DFT results

With r2SCAN, we obtain for CsAs₄F₁₃ in I4̄ a static dielectric constant ε_0 of 9.8.
With HSE12s, we obtain for Ba₃As₂O₈ in R3̄m a calculated direct band gap of 6.848 eV.
Calculations on Bi₂FeGaO₆ in P1 with r2SCAN+U yield a single-crystal elastic constant C45 of -5.3 GPa, a single-crystal elastic constant C46 of -7.3 GPa and a single-crystal elastic constant C56 of -21.9 GPa.
Calculations on YCo₂GeB in I4mm with r2SCAN yield a ρλ along the worst axis of 18.8 ×10⁻¹⁶ Ω m².
With r2SCAN+rVV10, we obtain for Sr₃Sn₂Bi₄ in C2/c a N(E_F) with SOC of 0.09 per eV per atom.
With r2SCAN+rVV10 with HSE06 band edges, we obtain for a Te vacancy defect in ordered CdTe₀.₂S₀.₈ in I4̄m2 a ZPL energy for hole capture by the +1 charge state of 0.79 eV.
With r2SCAN+rVV10, we obtain for La₃Mg₂Bi₆ in C2/m an average volume per atom of 31.8 Å³ per atom.
Calculations on Ba₅SrTe₆ in C2/m with r2SCAN+rVV10 yield a V_zz(Sr) of -0.071 ×10²¹ V/m², an asymmetry parameter η of the Sr EFG tensor of 0.26, a Sr quadrupolar coupling constant C_Q (absolute value) of 0.520 MHz and a highest-frequency Sr NQR line of 0.086 MHz.
With r2SCAN, we obtain for PtTiGa in P6₃/mmc a calculated E_g of 0.00 eV.
Calculations on Tl₂MnUTe₄ in P2/m with r2SCAN+rVV10 yield a degree of spin polarization of the current of 100 %.
With r2SCAN+U, we obtain for Ra₂YPuO₆ in Fm3̄m a number of electrons in occupied 4d states per Y atom of 1.3, a centre of gravity of the occupied Y 4d states with respect to the top of the valence band of -2.62 eV, a number of electrons in occupied 6d states per Pu atom of 1.7, a centre of gravity of the occupied Pu 6d states with respect to the top of the valence band of -3.03 eV, a number of electrons in occupied 5f states per Pu atom of 4.6 and a centre of gravity of the occupied Pu 5f states with respect to the top of the valence band of -1.55 eV.
Calculations on β-strontium monoaluminate in P6₃22 (lattice parameters set to BaAl₂O₄ values) with HSE06 yield a lowest Γ-point phonon frequency excluding acoustic modes (imaginary reported as negative) of -103.1 1/cm.
Calculations on Ca₆SiN₂ in C2/m with r2SCAN+rVV10 yield an electron population outside the atomic regions per formula unit of 0.38.
With GW (G0W0 from PBE), we obtain for HfSn₂S₅Se in Cm ([001] axis strained uniaxially by -4.5%) a calculated E_g of 1.41 eV.
Calculations on Mg₅Pt₂Ag in Pbam with r2SCAN yield an average Bader volume per Mg atom of 6.1 Å^3, an average Bader volume per Pt atom of 37.8 Å^3 and an average Bader volume per Ag atom of 31.2 Å^3.
Calculations on Y5NbRu6 in Immm with r2SCAN yield a plasma energy ħω_p of 5.29 eV, a root-mean-square Fermi velocity of 6.24 ×10⁵ m/s, an interconnect figure of merit ρλ of 11.5 ×10⁻¹⁶ Ω m², a minimum plasma energy ħω_p of 4.87 eV, a highest plasma frequency ω_p in any direction of 5.81 eV and a ρ_0λ along the best axis of 9.74 ×10⁻¹⁶ Ω m².
With r2SCAN+U, we obtain for Co₂Ga₄O₉ in C2/m an average volume per atom of 10.0 Å³ per atom.
Calculations on Sr2Ni4Mg3Zn3 in Cmmm with PET-OMat-S (machine-learned potential) yield a polycrystalline shear modulus in the Voigt-Reuss-Hill approximation of 30.86 GPa, a VRH-averaged elastic modulus E of 79.21 GPa, a highest phonon frequency at q = 0 for the cell used in the calculation of 353.8 1/cm, a ν_VRH of 0.283, a v_L (polycrystal) of 4.495 km/s and a S-wave velocity of the polycrystalline material of 2.471 km/s.
Calculations on P-3m1 Ni2In3(0001) on P-421m BaSe3(100) with r2SCAN+rVV10 yield a smallest cross-interface atomic separation of 2.46 Å and a potential step due to the interface dipole of -1.43 eV.
With r2SCAN, we obtain for CaBiO(PO4) in P-1 an electron DOS mass m_de of 2.7 m_e, an effective density of states for electrons at T = 300 K of 1.1e+20 per cm³, an energy difference between the first and second conduction bands of 0.85 eV, a hole effective mass m_p* of 1.9 m_e, a m*_DOS,h of 2.2 m_e and a 300 K effective density of valence-band states N_V of 8.2e+19 per cm³.
Calculations on the HfW₂/GaN(101̄0) interface with r2SCAN with HSE06 band edges (remark: this method failed its lab check) yield an n-type Schottky barrier height of 0.61 eV and a p-type Schottky barrier height of 2.55 eV.
With r2SCAN, we obtain for Y8Ge3AsS4 in R-3m an average Bader volume per Y atom of 15.7 Å^3, an average Bader volume per Ge atom of 33.4 Å^3, an average Bader volume per As atom of 32.7 Å^3 and an average Bader volume per S atom of 29.3 Å^3.
Calculations on Cu₄Au in I4/m with r2SCAN yield a number of electrons in occupied 3d states per Cu atom of 9.8, a normalized first moment of the occupied Cu 3d projected density of states about E_F of -2.81 eV, a number of electrons in occupied 5d states per Au atom of 9.7 and a normalized first moment of the occupied Au 5d projected density of states about E_F of -5.21 eV.
With HSE06, we obtain for TlVN₂ in Fd3̄m an average volume per atom of 17.1 Å³ per atom.
Calculations on TiNbSi2As2 in P4mm with PBEsol (remark: without LO-TO splitting) yield a highest-frequency Γ mode without LO–TO splitting of 425 1/cm.
With MACE-MPA-0 (machine-learned potential), we obtain for B8 baria ((112̄0) in-plane biaxial strain of -2%) a lowest Γ-point phonon frequency excluding acoustic modes (imaginary reported as negative) of 81.11 1/cm.
With r2SCAN, we obtain for Pt₄Cu₅Ag in Pmmm a ρλ along the worst axis of 14.1 ×10⁻¹⁶ Ω m².
Calculations on LiAcSbH in P3m1 with r2SCAN shifted to the HSE06 gap yield a calculated offset of the absorption onset above the band gap of 0.55 eV, an absorption threshold for vertical transitions at α = 10 μm⁻¹ of 2.70 eV, a direct contribution to the absorption coefficient at 589 nm of 0.10 per μm and a limiting efficiency of a 0.5-micrometre-thick solar cell based on the direct absorption spectrum of 11.5 %.
With PBEsol, we obtain for Cu₃AuIn₈ in P422 a N(E) within ~0.4 eV of E_F of 0.342 states/eV per atom, a highest phonon frequency at q = 0 for the cell used in the calculation of 179.5 1/cm and an alloy formation enthalpy from the I4/mcm parent compounds AuIn₂ and CuIn₂ of -4.192 meV/atom.
Calculations on C15 Laves phase CeIr₂ with PBEsol yield a net magnetic moment μ of 0.00 μB per atom.
Calculations on RbMnF₄·H₂O in C2/c with PBEsol+DMFT at 600 K yield a relative spectral weight of the magnetic ions at the poorer edge of that gap of 73 %.
As measured, Pb2MgTeO6 (Fm-3m) has a volume of 12.79 Å³/atom (diffraction). Calculations on Pb2MgTeO6 in R-3 with r2SCAN yield an average volume per atom of 12.8 Å³ per atom.